DFT results

Task: estimate the r2SCAN+rVV10 result for Hg6As2Br2Cl (P-1).
Answer: field gradient Vzz (As) 3.97 ×10²¹ V/m², field gradient's asymmetry (As) 0.78, quadrupole coupling size (As) 29.8 MHz, highest NQR line (As) 16.4 MHz, field gradient Vzz (Br) 33.3 ×10²¹ V/m² and field gradient's asymmetry (Br) 0.20

Q: What does r²SCAN give for Fe2In5Ti4 (No. 10)?
A: The mean Bader charge (Ti) is 1.17 e, the mean Bader charge (Fe) is -1.18 e and the mean Bader charge (In) is -0.46 e.

Task: estimate the r²SCAN result for Ir2MgSi2 (No. 139).
Answer: mean interband ε2 from 800 to 2500 nm 18

Task: estimate the r²SCAN result for In3Ti6Zn (No. 11).
Answer: states at the Fermi level per eV per atom of its element (Ti 3d) 0.59, states at the Fermi level per eV per atom of its element (Zn 3d) 0.008, states at the Fermi level per eV per atom of its element (In 5s) 0.011 and states at the Fermi level per eV per atom of its element (In 5p) 0.15

Q: What does GGA-PBEsol give for the C2Nb2Zr (10-1) surface (No. 15)?
A: The surface energy is 2.09 J/m2.

Q: What does GGA-PBEsol give for InGa2BAsP3 (Cm)?
A: The energy of formation is -0.11 eV/atom.

Task: estimate the MS-B86bl result for IrB3 (P-6m2).
Answer: density of states within about 0.2 eV of the Fermi level 0.391 states/eV per atom and mean Fermi velocity 5.932 10⁵ m/s

Task: estimate the r²SCAN result for Au3F2H4K3 (No. 8).
Answer: lowest optical phonon at the zone centre (negative if imaginary) 13.61 cm⁻¹, mean electronic relative permittivity 3.051 and long-wavelength refractive index (mean over directions) 1.747

Q: What does r2SCAN+rVV10 give for C12H12BBrCdN8 (No. 85)?
A: The energy of formation is -0.15 eV/atom.

Q: What does r²SCAN give for Ni2Pt2V (No. 12)?
A: The width of hyperbolic range is 0.00 eV and the mean interband ε2 from 800 to 2500 nm is 60.

Task: estimate the r2SCAN with HSE06's shift result for InAsSe glass (atomic ratio In:As:Se = 5:25:70) (remark: a learned potential made the glass; this method failed a lab check: Tauc gap, between like materials).
Answer: computed Tauc gap 1.506 eV

Task: estimate the r²SCAN result for SrIr2Al9 (P6/mmm).
Answer: states at the Fermi level 0.12 per eV per atom

Task: estimate the r²SCAN result for Lu5O12Y3 (No. 24).
Answer: bulk modulus 158 GPa

Task: estimate the RPBE result for Ba2GdInTe5 (Cmc21) (remark: in its own antiferromagnetic order).
Answer: net moment 0.00 μB/atom

Q: What does r²SCAN give for hexagonal BH4Li (remark: has imaginary modes; without LO-TO splitting)?
A: The top optical phonon is 2559 cm-1.

Q: What does r2SCAN+D3(BJ) give for Y3N2 (R-3m)?
A: The lowest optical phonon at the zone centre (negative if imaginary) is 91.43 cm⁻¹.

Task: estimate the GGA-PBE result for orthorhombic perovskite O3ScSm.
Answer: volume 12.9 Å³/atom
Experimentally, it has a volume of 12.70 Å³/atom (diffraction).

Task: estimate the r2SCAN+U result for CaCrMg14O16 (No. 47).
Answer: other spins edge below the valence band top 4.01 eV and other spins edge above the conduction band bottom 0.43 eV

Q: What does r²SCAN give for Rb3NaIr2O8 (C2/m)?
A: The nearest neighbours (Ir–O) is 1.76 Å, the nearest neighbours (Na–O) is 2.41 Å and the nearest neighbours (Rb–O) is 2.75 Å.

Task: estimate the EAM (force field) result for Ta2W3 (R-3m) (-3% uniaxial strain along [0001]).
Answer: energy relative to the unstrained cell 16.93 meV/atom and uniaxial stress, positive in tension -11.33 GPa

Q: What does r2SCAN + SOC give for holes in CuC4ONH7Cl (C2/m) (remark: The holes are so heavy that they may hop rather than move in bands, which the calculation assumes)?
A: The highest power factor over relaxation time (300 K) is 9.2 ×10¹⁰ W/(m K² s), the highest power factor over relaxation time (600 K) is 7.7 ×10¹⁰ W/(m K² s) and the highest power factor over relaxation time (900 K) is 6.6 ×10¹⁰ W/(m K² s).

Q: What does r²SCAN give for N6Ta4VZr (No. 174)?
A: The density is 11.66 g/cm³, the mean distance to the nearest neighbour is 2.073 Å, the lattice constant a is 5.192 Å, the lattice constant c is 5.793 Å and the mean distance from the Zr site to its 6 nearest neighbours is 2.229 Å.

Task: estimate the LAK result for K3NaS4Ti (No. 215) (at the lattice parameters of NaAg3TiS4).
Answer: computed band gap 1.89 eV

Q: What does r²SCAN give for the Co2Ni7 (10-10) surface (No. 162) (half a plane of Ni termination above CoNi2)?
A: The moment within spheres of topmost atoms (Ni) is 0.87 μB and the moment within spheres of topmost atoms (Co) is 2.06 μB.